Calculated properties

We ran PBEsol on BaMg2Sb2 (space group P-3m1) and found that its CBM effective mass is 0.32 m_0. When clausthalite (lead monoselenide) ([001] axis strained uniaxially by +4.5%) is calculated with HSE06@PBE, the theoretical VBM–CBM gap is 0.62 eV. When unstrained PbSe (Fm-3m) is measured, the band gap is 0.27 eV (approximate). We ran r2SCAN, from the optical spectrum on SrRhSi (space group Pnma) and found that its Drude plasma energy ħω_p is 2.90 eV. When AgAl (space group P63/mmc) is calculated with r2SCAN, the bulk elastic modulus is 102 GPa. When hexagonal WHfN2 (space group P-6m2) is calculated with PBEsol, the bulk elastic modulus is 320 GPa. We ran r2SCAN+rVV10 on tetragonal Tl4BaTe3 (space group I4/mcm) and found that its mass density is 7.99 g/cm3, its energy relative to competing phases is 19 meV/atom and its cohesive energy of the solid is 3.16 eV per atom. When monoclinic FeRuP8 (space group C2) is calculated with HSE06, the theoretical direct gap E_g^dir is 2.05 eV. When rhombohedral Ge5Si3 (space group R3m) ([0001] axis strained uniaxially by +2.25%) is calculated with Tersoff (force field), the strain energy per atom is 5.321 meV/atom and the σ_uniaxial (tensile > 0) is 3.503 GPa. We ran r2SCAN on orthorhombic sodium aluminum tetrafluoride (NaAlF4) (space group Pnc2) and found that its formation energy per atom is -3.59 eV per atom. We ran r2SCAN on tetragonal LaInSn2 (space group P4/mmm) and found that its total magnetic moment per atom is 0.00 μB per atom. When Heusler LiPd2Ge (space group Fm-3m) ([001] axis strained uniaxially by -2%) is calculated with PBE, the theoretical VBM–CBM gap is 0.00 eV. In the lab, unstrained LiPd2Ge (Fm-3m) shows a band gap of 0 eV (a metal, no gap). When monoclinic Mo5AlSi9H (space group C2) (without spin polarization) is calculated with r2SCAN, the mass density is 6.14 g/cm3, the cohesive energy of the solid is 5.13 eV per atom and the total DOS at the Fermi energy is 0.067 per eV per atom. We ran r2SCAN on orthorhombic Ni2Au7Ga3 (space group Pmmm) and found that its shear modulus μ is 29 GPa and its modulus of elasticity is 82 GPa. When monoclinic Ag3Co2F7 (space group C2) is calculated with r2SCAN+U, the mass density is 5.94 g/cm3 and the energy relative to competing phases is 43 meV/atom. We ran r2SCAN+rVV10 on tetragonal CuAlPo2 (space group I-42d) and found that its total magnetic moment per atom is 0.00 μB per atom. When triclinic LiSrC2N (space group P1) (without spin polarization) is calculated with r2SCAN, the mass density is 3.03 g/cm3 and the cohesive energy of the solid is 5.14 eV per atom.